DFT results

According to HSE06, 36H-SiC (P3m1) (-2.25% biaxial strain in the (0001) plane, other dimensions held) has an average nearest-neighbor distance of 1.849 angstrom, a minimum distance from Si to its nearest neighbors of 1.848 angstrom and a maximum first-shell bond length around silicon of 1.877 angstrom.

According to r²SCAN+rVV10 with HSE06 band edges, I41/amd TiO2(101) on Pnna SnWO4(010) has a valence-band edge of TiO2 above that of SnWO4 of -2.98 eV and a conduction-band edge of TiO2 above that of SnWO4 of -1.17 eV.

According to r2SCAN, orthorhombic Sr4Cu3Zn (Pmm2, no. 25) has an Im ε_inter at ħω = 0.5 eV of 57, an Im ε_inter at ħω = 0.75 eV of 43, an Im ε_inter at ħω = 1 eV of 29, an Im ε_inter at ħω = 1.25 eV of 20, an Im ε_inter at ħω = 1.5 eV of 14 and an Im ε_inter at ħω = 2 eV of 9.3.

According to HSE06, MnP-type WP (Pnma) (-1% uniaxial strain along [100]) has a calculated band-gap energy of 0.0 eV. In experiments on unstrained WP (B31, Pnma), the band gap is 0 eV (a metal, no gap).

At the r²SCAN with HSE06 band edges level, a silicon substitutional on aluminum in orthorhombic ordered Ga0.25Al0.75N (Pmn21, no. 31) (under growth conditions most conducive to the defect, on the 2a site at (0, 0.83, 0.5)) shows a formation energy with the Fermi level at midgap of -0.24 eV.

According to rVV10, rhombohedral In2Sb2S3Se3 (R3m, no. 160) (ε_biax = +1% in the (0001) plane) has an E_strain of 1.524 meV atom⁻¹ and an average in-plane stress (tensile positive) of 0.938 GPa.

According to HSE06, a (33-1)-oriented surface of monoclinic Zn3TeSe2 (Cc, no. 9) (Zn-terminated, with Zn2TeSe2 beneath, from the bulk band edges) has a surface ionization potential of 6.0 eV.

According to r2SCAN, tetragonal Ti2Ni3Al (P4/mmm, no. 123) has an optical reflectivity R at 450 nm of 49 %, an optical reflectivity R at 550 nm of 44 %, an optical reflectivity R at 633 nm of 35 % and an optical reflectivity R at 650 nm of 35 %.

At the r²SCAN+rVV10 level, rhombohedral Ba3GdLuS6 (R-3c, no. 167) shows a magnitude of the Gd quadrupole coupling constant of 551 MHz, a Gd NQR frequency ν_NQR (highest line) of 275 MHz, an EFG tensor eigenvalue V_zz for Lu of -5.94 ×10²¹ V/m², an EFG asymmetry parameter η at the Lu site of 0.00, a magnitude of the Lu quadrupole coupling constant of 501 MHz and a Lu NQR frequency ν_NQR (highest line) of 107 MHz.

At the r2SCAN level, Pa2CmO6 (P-3m1) shows an abs(m_spin) on Pa (SOC) of 0.29 μ_B, an absolute local spin moment on curium including SOC of 6.29 μ_B and a total spin moment M_spin with spin–orbit coupling (SOC) of 0.79 μB per formula unit.

At the r2SCAN level, Ba2IrIn6 (P-3m1) shows a formation enthalpy of -0.5 eV atom⁻¹.

At the DD-RSH-CAM level, interstitial hydrogen in monoclinic Sr6Pd5O15 (C2, no. 5) shows a (+/0) thermodynamic transition level above the valence band edge of 2.07 eV, a donor ionization energy (+/0) of 1.66 eV, an acceptor ionization energy (0/-) of 2.57 eV and a (0/-) thermodynamic transition level below the conduction band edge of 1.17 eV.

At the r2SCAN level, trigonal Pd4Cu3Ga2 (P-3m1, no. 164) shows an EFG tensor eigenvalue V_zz for Ga of 2.42 ×10²¹ V/m², an EFG asymmetry parameter η at the Ga site of 0.00, a magnitude of the Ga quadrupole coupling constant of 10.0 MHz and a Ga NQR frequency ν_NQR (highest line) of 5.00 MHz.

According to r2SCAN, orthorhombic MoPt2Ge2Si (Pmc21, no. 26) has a minimum platinum–silicon bond distance d_min of 2.38 angstrom, a minimum platinum–germanium bond distance d_min of 2.49 angstrom and a minimum molybdenum–germanium bond distance d_min of 2.57 angstrom.

According to HSE12s, orthorhombic Ti2TaAl5 (Pmmm, no. 47) has a near-Fermi-level density of states (DOS, window half-width ≈ 0.2 eV) of 0.277 states/eV per atom.

According to r²SCAN+rVV10, cubic Nb4Pt4In3Ga (P-43m, no. 215) has an average volume per atom of 20 Å^3/atom.

At the r²SCAN+rVV10 level, RbAgPu2Br8 (P2/m) shows a calculated direct band gap of 1.06 eV and a calculated SOC-corrected band gap of 0.87 eV.

At the PBEsol level, tetragonal NbPd4 (I4/m, no. 87) (ε_biax = -1% in the (001) plane) shows a softest optical mode frequency at q = 0 (negative if unstable) of 140.5 cm-1.

At the r²SCAN+rVV10 level, Ba2Sr2Bi2Se (I4/mmm) shows an elastic modulus c11 of 78.8 GPa, an elastic modulus c12 of 4.8 GPa, an elastic modulus c13 of 10.3 GPa, an elastic modulus c33 of 73.7 GPa, an elastic modulus c44 of 9.8 GPa and an elastic modulus c66 of 13.5 GPa.

According to PET-OMat-S (machine-learned potential), tetragonal TiNiIn5 (P4/mmm, no. 123) has a softest optical mode frequency at q = 0 (negative if unstable) of 70.84 cm-1.

At the PBEsol+DMFT level, cubic CoPt7 (Fm-3m, no. 225) shows a maximum PM-phase persistent d-shell moment of 1.910 μ_B and a largest instantaneous d-shell moment m_inst of 2.014 μ_B.

According to PET-OMAD-S (machine-learned potential), anatase HfO2 (I41/amd, no. 141) (6 GPa) (remark: without LO-TO splitting) has a top zone-centre optical mode of 671 cm-1. Measurements on HfO2 (P21/c) at ambient pressure find a highest zone-centre phonon of 773 cm⁻¹ (Raman scattering).

According to LDA, a (001)-oriented surface of orthorhombic NbNi2 (Cmcm, no. 63) (11.0 Å thin film) (remark: doubtful: it includes the strain energy of another functional's geometry) has a surface energy per unit area of 2.5 J m⁻².

According to r²SCAN+U, monoclinic KGe2VO6 (C2/c, no. 15) has a magnetization M of 0.2 μB/atom.

At the r²SCAN with HSE06 band edges level, an oxygen substitutional on arsenic in monoclinic GaAl2As3 (Cc, no. 9) (under growth conditions most conducive to the defect, on the 4a site at (0.37, 0.25, 0.63)) (remark: further charges may be stable) shows a formation energy with the Fermi level at midgap of 2.73 eV.

At the PBEsol level, tetragonal Ti2Ir3CuSi4 (P-4m2, no. 115) (remark: without LO-TO splitting) shows a top zone-centre optical mode of 447 cm-1.

According to r2SCAN, rhombohedral Ca3BiO6 (R-3, no. 148) has a magnetization of 0.077 T and a spin polarization at the Fermi level of -100 %.

At the r2SCAN level, hexagonal V2RhC (P63/mmc, no. 194) shows a magnetization M of 0.0 μB/atom.

According to r2SCAN, cubic BaAl2 (Fd-3m, no. 227) has a PDOS(E_F) of barium 5d orbitals per eV per atom of Ba of 0.51 and a PDOS(E_F) of aluminum 3p orbitals per eV per atom of Al of 0.41.

At the r²SCAN+U level, monoclinic AcCo4O8 (C2/m, no. 12) shows a mean Bader charge on cobalt atoms of 1.53 e, a mean Bader charge on actinium atoms of 2.41 e and a mean Bader charge on oxygen atoms of -1.07 e.

According to r2SCAN, SrPbMo2O8 (I-4m2) has a m* of holes parallel to the (001) plane of 3.8 m_e and a c-axis hole effective mass of 1.1 m_e.

According to r2SCAN, monoclinic Cu2InAlSe2S2 (C2, no. 5) has an avg. on-site spring constant k of Cu of 57 N/m, an avg. on-site spring constant k of In of 148 N/m, an avg. on-site spring constant k of Al of 177 N/m, an avg. on-site spring constant k of Se of 145 N/m and an avg. on-site spring constant k of S of 150 N/m.